Compound; Symmetry; Functional; Remark; Highest Γ-point phonon frequency [cm-1]; measured
Al2O3; Pbca; GGA-PBEsol; without LO-TO splitting; 832; Al2O3 (corundum, R-3c): highest zone-centre phonon 751 cm⁻¹ (ceramic, Raman backscattering)